| crystal | space group | case | method | remark | result | observed |
|---|---|---|---|---|---|---|
| Ni₃PdPt₄Pb₄ | No. 8 | - | SevenNet-l3i5 (machine-learned potential) | without LO-TO splitting | highest-frequency Γ mode without LO–TO splitting 180 1/cm | - |
| demicheleite-(I) (BiSI) | - | - | revPBE+D3 | - | V/N 28.8 Å3/atom | volume = 29.62 Å³/atom (diffraction) |
| V₃WB₈ | No. 191 | - | r²SCAN-L | doubtful: it includes the strain energy of another functional's geometry | mixing energy relative to VB₂ and WB₂ in the P6/mmm structure -9.337 meV atom⁻¹ | - |
| body-centered cubic Ag₃PO₄ | - | - | DFT (r2SCAN) | - | energy separation ΔE to the next valence band 0.32 eV | - |
| TiCoIrCu | No. 93 | - | PBEsol+DMFT | - | largest long-lived d-shell local moment in the paramagnetic state 0.526 μ_B; largest instantaneous d-shell magnetic moment 1.578 μ_B; mass enhancement m*/m 1.575 | - |
| Mg₆NiCrO₈ | No. 123 | - | r²SCAN+U | - | Cr quadrupolar coupling magnitude 34.5 MHz; maximum chromium nuclear quadrupole resonance (NQR) frequency 17.2 MHz | - |
| Cu₂NiIn | No. 123 | - | hybrid DFT (HSE06) | - | lowest optical phonon frequency at Γ (imaginary shown as negative) 117.3 1/cm | - |
| TiCu₂ | No. 191 | - | DFT (r2SCAN) | - | V/N 13.0 Å3/atom | - |
| Sr₄Br₇Cl | No. 215 | - | PET-OMAD-S (machine-learned potential) | - | isotropic aggregate VS 1.584 km s⁻¹; Debye temperature ΘD from the average sound velocity 167.4 K | - |
| CaAl2O4 | P21/m | - | DFT (r2SCAN) | - | frequency of the strongest IR mode 482 1/cm; intensity of the strongest IR band 1532 km/mol; ΣI_IR 5233 km/mol; highest polar LO phonon frequency 843 1/cm | - |
| Y₂Co₂Ru | No. 15 | - | DFT (r2SCAN) | - | relative change in magnetic moment per unit volumetric strain, (dM/M)/(dV/V) 1.34; B 98.9 GPa | - |
| SrZnPF | No. 129 | F_{P} center | r²SCAN with HSE06 band edges | further charges may be stable | 0–0 transition energy for electron capture starting from charge state +2 1.21 eV; relaxation energy E_rel (electron capture, initial charge +2) 0.66 eV; average phonon energy ⟨ħω⟩ for electron trapping at a defect of charge +2 20 meV; lower bound on the electron–phonon coupling strength (Huang–Rhys S) for electron capture at defect charge +2 33.2; configuration-coordinate crossing-point barrier for electron capture by the +2 charge state 0.12 eV; free-to-bound emission peak (radiative electron capture, initial q = +2) 0.55 eV | - |
| KZrS₂ | No. 166 | (101̄7) surface | DFT (r2SCAN) | - | surface energy σ 0.44 J/m² | - |
| RaU₂O₇ | No. 141 | - | hybrid DFT (HSE06) | - | calculated smallest direct band-gap energy Eg,dir 4.08 eV; calculated E_gap with SO coupling 3.67 eV; calculated minimum direct band gap with spin-orbit coupling 3.67 eV | - |
| Y2PtS | R-3m | - | DFT (r2SCAN) | - | L* 59; CIELAB a* 10; b* 0.00; C* value in CIELAB color space 10 | - |
| β-Bi₂O₃ | - | - | DFT (r2SCAN) | - | formation energy -1.27 eV atom⁻¹ | Bi2O3 (P21/c): formation enthalpy = -577 kJ/mol (298 K) |